DFT results

| formula | space group | case | theory | remark | result | observed |
|---|---|---|---|---|---|---|
| LuCu₂Si₂ | No. 139 | - | r2SCAN | - | highest mode slope 5.9 cm-1/GPa; highest mode Gruneisen parameter 1.56; least Gruneisen parameter of modes from 50 cm-1 1.54; bulk modulus 128 GPa | - |
| rutile MgF2 | P42/mnm | holes | HSE06 + spin-orbit coupling | - | Seebeck coefficient at 300 K (doping 1e+18 per cm³) 635 μV/K; Seebeck coefficient at 300 K (doping 1e+19 per cm³) 438 μV/K; Seebeck coefficient at 300 K (doping 1e+20 per cm³) 245 μV/K; Seebeck coefficient at 300 K (doping 1e+21 per cm³) 89 μV/K | - |
| Ti2Fe2Co2InAl | P-4m2 | - | r2SCAN + spin-orbit coupling | - | orbital moments (spins along c, Fe) 0.047 μB; orbital moments (spins along c, Co) 0.044 μB; orbital moments (spins along a, Co) 0.044 μB | - |
| Rb₂TeBr₄ | No. 139 | - | GW (G0W0@PBEsol) | - | calculated band gap 3.89 eV | - |
| ZrIr₃ (100) deposited on MgF₂ (110) | - | - | r2SCAN+rVV10 | - | shortest distance across 2.15 Å; interface dipole 0.15 eV | - |
| ZrNiB4 | Pbam | - | r2SCAN | - | states at the Fermi level 0.29 per eV per atom | - |
| Sm3Cu4Ge4 | Immm | - | r2SCAN | - | field gradient Vzz (Cu) -1.77 ×10²¹ V/m²; field gradient's asymmetry (Cu) 0.68; quadrupole coupling size (Cu) 9.44 MHz; highest NQR line (Cu) 5.07 MHz | - |
| Sc₃YSe₃S₃ | No. 146 | - | PBEsol | - | calculated band gap 1.35 eV | - |
| CdZnSe₂ | No. 31 | cadmium vacancy defect (Vac_Cd) | r2SCAN+rVV10 with HSE06 band edges | further charges may be stable | zero phonon line (electron capture at charge -1) 1.00 eV; relaxation energy (electron capture at charge -1) 0.29 eV; mean phonon energy (electron capture at charge -1) 17 meV; lower bound on the Huang Rhys factor (electron capture at charge -1) 17.4; classical barrier to nonradiative capture (electron capture at charge -1) 0.44 eV; emission peak if radiative (electron capture at charge -1) 0.71 eV | - |
| beta′-As₂Te₃ | - | - | r2SCAN + spin-orbit coupling | The undoped crystal's own electrons and holes change the coefficient by 10 μV/K or more up to 10¹⁹ per cm³ at 600 K and up to 10²⁰ at 900 K, and the second set's often at heavier doping and lower temperature too. Those values, of which some even have their sign reversed, hang on the gap, and on giving electrons and holes the same relaxation time. r2SCAN usually makes a gap too narrow. In the DFT code and without spin-orbit coupling, HSE06 gives these bands a gap of 0.62 eV | undoped Seebeck coefficient (best conducting, 300 K) -89 μV/K; undoped Seebeck coefficient (best conducting, 600 K) -35 μV/K; undoped Seebeck coefficient (best conducting, 900 K) -9 μV/K; undoped Seebeck coefficient (second, 300 K) -306 μV/K; undoped Seebeck coefficient (second, 600 K) -136 μV/K; undoped Seebeck coefficient (second, 900 K) -74 μV/K | - |
| Ir₂HfAl | No. 123 | - | r2SCAN | - | resistivity times mean free path along worst axis 13.1 ×10⁻¹⁶ Ω m² | - |
| (010) Rb₂NiAs₂ surface | No. 63 | no spin | r2SCAN | - | surface energy 0.22 J/m2 | - |
| HfB2O5 | P21/c | - | rVV10 | - | lattice constant a 4.428 Å; lattice constant b 6.981 Å; lattice constant c 9.061 Å; cell angle β 90.82 degrees | a = 4.384, b = 6.905, c = 8.973 Å (X-ray diffraction, on the paper's own axes) |
| L12 YAl₃ | - | conduction electrons | HSE06 + spin-orbit coupling | - | Seebeck coefficient at 600 K (doping 1e+18 per cm³) 1 μV/K; Seebeck coefficient at 600 K (doping 1e+19 per cm³) 1 μV/K; Seebeck coefficient at 600 K (doping 1e+20 per cm³) 1 μV/K; Seebeck coefficient at 600 K (doping 1e+21 per cm³) 1 μV/K | - |
| Hg₂MgSe₂Te | No. 71 | - | PBEsol | - | lowest optical phonon at the zone centre (negative if imaginary) 33.59 cm⁻¹ | - |
| zinc-blende BeTe | - | -0.8% biaxial strain in the (111) plane | HLE17 | - | hole mass (harmonic mean over directions) 0.347 m_e | - |
| CaIn2As | Amm2 | - | r2SCAN+rVV10 | - | quadrupole coupling size (As) 121 MHz; highest NQR line (As) 65.1 MHz | - |
| Au2TcBr6 | C2/c | - | r2SCAN+rVV10 | - | Curie Weiss temperature -1.9 K | - |
| LaYS₂ | No. 123 | - | r2SCAN | - | electrons per atom (filled shells, La 5d) 2.2; electrons per atom (filled shells, La 4f) 0.2; band centre from the Fermi level (filled shells, La 4f) -2.60 eV; electrons per atom (filled shells, Y 4d) 2.0; electrons per atom (filled shells, S 3p) 4.5; band centre from the Fermi level (filled shells, S 3p) -5.07 eV | - |
| Zn4B6O12Se | I-43m | - | HSE06 | - | calculated least direct gap 6.20 eV | band gap 4.42 eV (optical) |
| CsLiGeF₆ | No. 149 | -3% biaxial strain in the (0001) plane | r2SCAN | - | energy relative to the unstrained cell 5.469 meV/atom; mean in-plane stress, positive in tension -1.849 GPa | - |
| Pr2BC | C2/m | - | r2SCAN+rVV10 | - | nearest neighbours (B–C) 1.49 Å; nearest neighbours (Pr–C) 2.48 Å | - |
| La₃Rh₂PtIn₃ | No. 189 | - | r2SCAN | - | bulk modulus 92 GPa | - |
| ZnAlSbTe | No. 160 | at 300 K | r2SCAN+rVV10 | - | frequency below which heat is carried (50%) 44 cm-1; frequency below which heat is carried (90%) 84 cm-1 | - |
| Sc₃CoNi₈ | No. 160 | - | r2SCAN | - | elastic constant (C11) 275 GPa; elastic constant (C12) 112 GPa; elastic constant (C13) 98.8 GPa; elastic constant (C33) 279 GPa; elastic constant (C44) 68.1 GPa; elastic constant (C14) -15.5 GPa | - |
| SrCr2O7 | P42/nmc | - | r2SCAN+U | - | energy of formation -2.10 eV/atom | - |
| NiNp₃O₁₀ | No. 2 | - | r2SCAN shifted to the HSE06 gap | - | refractive index at long wavelengths 2.27; electronic permittivity 5.16; refractive index at 589 nm 2.40; birefringence at long wavelengths 0.239; birefringence at 589 nm 0.312; Abbe number 12 | - |
| ScTiSbO₆ | No. 163 | p-type carriers | r2SCAN + spin-orbit coupling | - | Seebeck coefficient at 300 K (doping 1e+18 per cm³) 768 μV/K; Seebeck coefficient at 300 K (doping 1e+19 per cm³) 570 μV/K; Seebeck coefficient at 300 K (doping 1e+20 per cm³) 372 μV/K; Seebeck coefficient at 300 K (doping 1e+21 per cm³) 185 μV/K | - |
| MgBe₅S₂Te₄ | No. 156 | - | CHGNet 0.3.0+D3(BJ) (machine-learned potential) | without LO-TO splitting | top optical phonon 676 cm-1 | - |
| spinel CdCr2Se4 | Fd-3m | - | BLYP | - | isotropic shear modulus 25.6 GPa; isotropic Young's modulus 66.9 GPa; isotropic Poisson's ratio 0.305; elastic constant C11 81.1 GPa; elastic constant C12 45.4 GPa; elastic constant C13 45.4 GPa | - |
| C₁₀H₉FN₂O₄ | No. 2 | - | HSE06 | - | calculated band gap 3.34 eV | - |
| (010) HoWB₄ surface | No. 55 | outermost layer B, subsurface B and Ho | r2SCAN | 4f levels left out | tensile surface stress averaged over directions 0.0 N/m | - |